First-principles data

With DFT-r2SCAN, we obtain for Na4PtO5 (No. 87) a V/N of 12.0 Å3/atom. With DFT-r2SCAN, we obtain for SrMgAu2 (No. 166) a V/N of 24.8 Å3/atom. With DFT (LDA), we obtain for Ba2SrAs2 (No. 164) (ε_biax = -0.75% in the (0001) plane) a V/N of 33.6 Å3/atom. Calculations on rock-salt MnS with RPBE yield a V/N of 17.7 Å3/atom. When MnS (Fm-3m) is measured, the volume is 17.82 Å³/atom (diffraction). With r2SCAN+D3(BJ)-ATM, we obtain for Cu2In (Cmcm) a V/N of 14.7 Å3/atom. With SevenNet-l3i5 (machine-learned potential), we obtain for BaSrCu3O5 (No. 12) (ordered C2/m structure with 100% unlike-atom pairs) a V/N of 14.6 Å3/atom. Calculations on Ru2CuAl6 (No. 12) (at 2.5 gigapascals) with PET-OMAD-S (machine-learned potential) yield a V/N of 13.6 Å3/atom. With DFT (LDA), we obtain for Ag2CdGeS4 (No. 82) a V/N of 21.7 Å3/atom. With DFT-PBEsol, we obtain for Ti5CrMn6 (No. 71) (uniaxial strain ε = -3% along [010]) a V/N of 12.1 Å3/atom. With DFT-r2SCAN, we obtain for PbSeS (P4/mbm) (1 + 1 superlattice) a V/N of 25.6 Å3/atom. Calculations on rock-salt ZnTe (Fm-3m) with SG4 yield a V/N of 22.4 Å3/atom. In experiments on ZnTe (F-43m), the volume is 28.22 Å³/atom (diffraction). Calculations on ZrV3B8 (No. 191) with TM yield a V/N of 8.3 Å3/atom.